* orthorhombic CO₂ (Cmce): rev-vdW-DF2 median energy of the optical transitions 8.947 eV
* TiIrAl (P63/mmc): r2SCAN meta-GGA reflectance (450 nm) 58 %, reflectance (550 nm) 58 %, reflectance (633 nm) 63 %, reflectance (650 nm) 64 %
* As–Sb–Te–Se glass (29 at.% As, 22 at.% Sb, 19 at.% Te and 30 at.% Se): r2SCAN+rVV10 (remark: a learned potential made the glass; this method failed its lab check; its conductivities tend to be low) Allen-Feldman thermal conductivity (100 K) 0.135 W/(m K), Allen-Feldman thermal conductivity (150 K) 0.141 W/(m K), Allen-Feldman thermal conductivity (200 K) 0.144 W/(m K), Allen-Feldman thermal conductivity (250 K) 0.145 W/(m K), Allen-Feldman thermal conductivity (400 K) 0.147 W/(m K), Allen-Feldman thermal conductivity (500 K) 0.147 W/(m K)
* monoclinic Cs₅AmO₆ (C2/m): r2SCAN meta-GGA magnetisation 0.083 T
* cubic Cu (Fm3̄m), -1.5% uniaxial strain along [001]: DFT-LDA volume 10.9 Å³ per atom; vs experiment: unstrained Cu (Fm-3m): volume = 11.81 Å³/atom (diffraction)
* L10 MnPd (P4/mmm): r2SCAN meta-GGA rms displacement at 298 K (Mn, c) 0.073 Å, rms displacement at 298 K (Mn, perpendicular to c) 0.076 Å, rms displacement at 298 K (Pd, c) 0.075 Å, rms displacement at 298 K (Pd, perpendicular to c) 0.069 Å
* tetragonal LaRh₂GaSi (P4/nmm): r2SCAN meta-GGA elastic constant (C11) 179 GPa, elastic constant (C12) 126 GPa, elastic constant (C13) 119 GPa, elastic constant (C33) 179 GPa, elastic constant (C44) 54.9 GPa, elastic constant (C66) 48.7 GPa
* Sr2ZnPtO6 (R-3): r2SCAN meta-GGA states at the Fermi level 0.36 per eV per atom
* triclinic BaAu₂GeSeS₃ (P1): r2SCAN and r2SCAN+rVV10 (remark: signs depend on the cell's orientation) Pockels coefficient (r31) -6.50 pm/V, Pockels coefficient (r21) 5.57 pm/V, Pockels coefficient (r53) -2.53 pm/V, Pockels coefficient (r62) 1.82 pm/V, Pockels coefficient (r12) 0.76 pm/V, Pockels coefficient (r33) 0.74 pm/V
* Pb4ZnS5 (I4): MACE-MPA-0 (machine-learned potential) (remark: without LO-TO splitting) highest zone-center phonon 246 cm⁻¹
* Au2FeCoF12 (P-1): TASK largest spin moment on one atom 4.299 μB
* Pnma LaLuO3(100) on C2/m Al2O3(100): r2SCAN+rVV10 work of separation 1.38 J/m², shortest distance across 1.85 Å, interface dipole -1.07 eV
* cubic PdPtIn₂ (Fm3̄m): r2SCAN meta-GGA nearest neighbours (Pd–In) 2.84 Å, nearest neighbours (Pt–In) 2.84 Å
* L10 PdPt (P4/mmm): r2SCAN meta-GGA shear modulus 61.9 GPa, Young's modulus 170 GPa, Poisson ratio 0.37, density 16.6 g/cm³, hydrostatic bulk modulus 222 GPa, universal anisotropy index 0.70
* nickelaustinite (CaNi(AsO₄)(OH)): r2SCAN+U and HSE06 electronic permittivity 3.23, ionic permittivity 5.42, refractive index 1.80, birefringence 0.030, reflectance below the gap 0.081, electronic polarisability 9.96 Å³ per formula unit; vs experiment: refractive index = 1.77 (nickelaustinite, at 589 nm, least principal value, natural, contains some Cu, Zn, Fe, Mg, Co)
* Immm LiC(101)/F4̄3m CdTe(110) interface: r2SCAN+rVV10 work of separation 0.228 J/m², shortest distance across 2.44 Å, interface dipole -1.66 eV
* inverse perovskite Pr₃InN: r2SCAN+rVV10 shear modulus 55.6 GPa, Young's modulus 136 GPa, Poisson ratio 0.22, density 7.07 g/cm³, hydrostatic bulk modulus 80.4 GPa, universal anisotropy index 0.07
* orthorhombic Ge₅Si₂C (Cmm2), at 12 GPa: r2SCAN meta-GGA lowest optical phonon at the zone centre (negative if imaginary) 82.33 cm⁻¹
* monoclinic CaBi₄O₉ (P2/c): derived from AMSET without the carriers' screening of phonons (r2SCAN's bands fitted to HSE06's, with spin-orbit coupling), and from the phonons' Boltzmann equation (r2SCAN) peak figure of merit with holes at 600 K for the lattice scaled from 300 K 0.114
* orthorhombic BiCrNbO₆ (Cmm2): r2SCAN+U bulk modulus 186 GPa
* triclinic Ni₆O₇ (P1̄), at 600 K: r2SCAN+U lattice thermal conductivity (a) 5.0 W/(m K), lattice thermal conductivity (b) 5.0 W/(m K), lattice thermal conductivity (c) 4.0 W/(m K)
* rhombohedral MgTe (R3̄m), +1% biaxial strain in the (0001) plane: r2SCAN+D4 volume 33.9 Å³ per atom; vs experiment: unstrained MgTe (P63mc): volume = 33.00 Å³/atom (diffraction)
* amorphous Ta55Hf45 oxide: r2SCAN+rVV10 (remark: a learned potential made the glass) density 8.32 g/cm³
* triclinic Ba₁₁W₄O₂₃ (P1): r2SCAN meta-GGA hole mass (at 16° from the normal to the ab plane) 21 m_e, hole mass (at 14° from a) 26 m_e, hole mass (at 26° from the normal to the ac plane) 32 m_e